Simulation summary

Br2 Cu1 Sb1 Se1 (Pnma) by HSE06+D3 -> formation energy -0.4 eV/atom
Cu3 Mg3 Pd4 Pt2 (P4̄m2), ISPIN = 1 by DFT-r2SCAN -> formation energy -0.5 eV/atom
Fe1 Mn2 Sb2 (Pnma) by DFT-r2SCAN -> formation energy -0.1 eV/atom
molybdic oxide (R3c) by DFT-r2SCAN -> formation energy -2.1 eV/atom; vs experiment: MoO3 (Pnma): formation enthalpy -1.931 eV/atom (298 K, Kubaschewski thermochemical tables)
Tl3NbO4 (P-3) by r2SCAN+rVV10 -> formation energy -1.7 eV/atom
Rb2 Si12 Yb5 (Immm) by r2SCAN+rVV10 -> formation energy -0.4 eV/atom
F2 O1 Sn2 (Amm2) by r2SCAN+rVV10 -> formation energy -1.9 eV/atom
La1 Sb1 Te1 (Pnma) by DFT-r2SCAN -> formation energy -1.5 eV/atom
Al1 In2 N3 (P3̄m1) by DFT-r2SCAN (remark: doubtful: it includes the strain energy of another functional's geometry) -> formation energy -0.3 eV/atom
C4 Cu1 Na1 Sr1 (Cm) by DFT-r2SCAN -> formation energy 0.1 eV/atom